DFT results

compound & symmetry & expt. & method & result \\
\hline
wurtzite boron phosphide & P6$_3$mc, #186 & BP (cubic, F-43m): bulk modulus 165 GPa & DFT-r2SCAN & pressure coefficient of the highest-frequency mode 4.8 cm-1/GPa; −∂ln ν/∂ln V for the topmost phonon mode 0.99; minimum mode Grüneisen parameter γ$_{min}$ (ω ≥ 50 cm-1) -0.19; K$_0$ 170 GPa \\
FeGaNd$_3$S$_7$ & P6$_3$, #173 & - & DFT-r2SCAN & pressure coefficient of the highest-frequency mode 7.1 cm-1/GPa; −∂ln ν/∂ln V for the topmost phonon mode 1.16; minimum mode Grüneisen parameter γ$_{min}$ (ω ≥ 50 cm-1) 0.2; K$_0$ 62 GPa \\
Zn3BeO4 & Pmn21 & - & DFT-r2SCAN & pressure coefficient of the highest-frequency mode 7.6 cm-1/GPa; −∂ln ν/∂ln V for the topmost phonon mode 1.74; minimum mode Grüneisen parameter γ$_{min}$ (ω ≥ 50 cm-1) -1.3; K$_0$ 166 GPa \\
LiFePO4 & Cmcm & LiFePO4 (olivine, Pnma): bulk modulus 106 GPa (powder, equation of state) & r2SCAN+U & pressure coefficient of the highest-frequency mode 4.9 cm-1/GPa; −∂ln ν/∂ln V for the topmost phonon mode 0.52; minimum mode Grüneisen parameter γ$_{min}$ (ω ≥ 50 cm-1) -0.5; K$_0$ 117 GPa \\
lithium ammonium monofluorophosphate & P2$_1$/c, #14 & - & r2SCAN+rVV10 & pressure coefficient of the highest-frequency mode -2.2 cm-1/GPa; −∂ln ν/∂ln V for the topmost phonon mode -0.03; K$_0$ 46 GPa \\
BaGdO3 & R-3c & - & DFT-r2SCAN & pressure coefficient of the highest-frequency mode 6.7 cm-1/GPa; −∂ln ν/∂ln V for the topmost phonon mode 1.20; minimum mode Grüneisen parameter γ$_{min}$ (ω ≥ 50 cm-1) -0.15; K$_0$ 103 GPa \\
AgScTe2 & P-3m1 & - & r2SCAN+rVV10 & pressure coefficient of the highest-frequency mode 4.3 cm-1/GPa; −∂ln ν/∂ln V for the topmost phonon mode 1.11; minimum mode Grüneisen parameter γ$_{min}$ (ω ≥ 50 cm-1) 1.11; K$_0$ 60 GPa \\
molybdenum mononitride & Pnma, #62 & MoN (P63mc): bulk modulus 360 GPa (polycrystal, ultrasonic velocities) & DFT-r2SCAN & pressure coefficient of the highest-frequency mode 3.1 cm-1/GPa; −∂ln ν/∂ln V for the topmost phonon mode 1.64; minimum mode Grüneisen parameter γ$_{min}$ (ω ≥ 50 cm-1) -0.07; K$_0$ 345 GPa \\